DFT results

| Crystal | Space group | Case | Method | Remark | Result | experiment |
|---|---|---|---|---|---|---|
| MnPdCl$_{6}$ | R$\bar{3}$, No. 148 | - | HSE06 | - | electronic band gap at the HSE06 level 1.67 eV | - |
| HfSiC$_{2}$ | P3m1, No. 156 | - | PBE | - | CBM effective mass 0.35 m_e | - |
| Au2Be | I4/mmm | (105) surface | PBE | - | specific surface energy 0.89 J m⁻² | - |
| NaAgS | P4/nmm, No. 129 | gap: G0W0, wavelength: 589, thickness: 500 | r2SCAN with independent particles and G0W0's gap | - | polarization anisotropy of the absorption onset 0.62 eV; optical absorption coefficient α at 589 nm 4.70 per μm; theoretical maximum solar cell efficiency for a film 500 nm thick 30.5 %; independent-particle electronic dielectric constant 5.61 | - |
| La2NiGaO6 | P21/c | u: 12.0, double counting: following, kelvin: 600 | PBEsol+DMFT at 600 K with U = 12 eV | - | share of the density of states projected onto magnetic ions at the poorer gap edge in dynamical mean-field theory (0 if there is no gap or a wide band sets it) 0.0 % | - |
| TlF$_{3}$ | Pnma, No. 62 | - | HSE06 | - | calculated minimum direct energy gap 3.37 eV | - |
| Na2Sn2O3 | R32 | - | r2SCAN | without LO-TO splitting | highest optical phonon frequency at Γ 671 1/cm | - |
| Cs2MgScCl6 | P-6m2 | - | r2SCAN+rVV10 | - | ΔE$_{f}$ -2.35 eV atom⁻¹ | - |
| AlBAs$_{2}$ | P$\bar{4}$m2, No. 115 | -1% biaxial strain in the (001) plane | WC | - | m$_{h}$* (harmonic average over directions) 0.218 m_e | - |
| GeBi$_{2}$Te$_{4}$ | - | free-standing 2D crystal, +0.5% uniaxial strain in its plane, at right angles to a shortest lattice vector | PBEsol | doubtful | conduction band minimum below the vacuum level 4.44 eV | - |
| YBeC | P4/nmm | - | r2SCAN | - | volumetric mass density 4.52 g/cm^3; cohesive energy E$_{c}$ 5.51 eV atom⁻¹; total DOS at the Fermi energy 0.24 per eV per atom | - |
| Cr3Si-type V$_{3}$As | - | - | PBE | - | bulk elastic modulus 194 GPa | - |
| K$_{2}$Na$_{7}$Ca$_{3}$O$_{4}$ | R$\bar{3}$m, No. 166 | - | r2SCAN | - | calculated bandgap 0.00 eV | - |
| Hf$_{3}$SSe$_{5}$ | R3, No. 146 | free-standing 2D crystal, 1 layer | r2SCAN+D3(BJ) | - | cleavage energy E$_{cl}$ 0.33 J m⁻² | - |
| BaPaRhIr(001) | Pmmn, No. 59 | - | RPBE | - | O adsorption energy (RPBE) -1.10 eV | - |
| Zn3Mn | Pm-3m | - | PBEsol | not the ground state | frequency of the lowest Γ-point optical mode (negative values denote imaginary frequencies) 156.2 1/cm | - |
| TaNbAsP | Imm2 | -1.5% biaxial strain in the (001) plane | r2SCAN | - | E(ε) − E(0) 8.717 meV/atom; direction-averaged in-plane stress σ$_{ip}$ (positive for tension) -5.592 GPa | - |
| ThCuP2 | P4/nmm | - | r2SCAN | - | calculated bandgap 0.00 eV | - |
| CuCoF6 | C2 | - | r2SCAN+U | - | volumetric mass density 4.58 g/cm^3 | - |
| K$_{2}$AgVSe$_{4}$ | Fddd, No. 70 | - | r2SCAN+rVV10 | - | average volume per atom 28.0 Å^3/atom | volume = 28.67 Å³/atom (diffraction) |
| La$_{2}$Sn$_{2}$I | P6$_{3}$/mmc, No. 194 | - | a learned potential, which relaxed it where DFT didn't | - | V (MLIP-relaxed) 32.78 Å^3/atom; formation energy after relaxation with a machine-learned potential only -0.863 eV atom⁻¹; MLIP E$_{hull}$ (MLIP-relaxed structure) 277 meV/atom | - |
| SrCu$_{2}$GeAs | I4mm, No. 107 | - | PBEsol with the coupling to phonons | - | electronic specific heat coefficient γ 3.65 mJ/(mol K²) | - |
| Li$_{7}$PS$_{2}$ | P3m1, No. 156 | - | PBE | - | volumetric mass density 1.60 g/cm^3; decomposition energy (negative if stable) 40 meV/atom; cohesive energy E$_{c}$ 3.15 eV atom⁻¹ | - |
| YBiTe$_{3}$ | P3m1, No. 156 | gap: HSE06, wavelength: 589, thickness: 500 | r2SCAN with independent particles and HSE06's gap | - | independent-particle electronic dielectric constant 13.37 | - |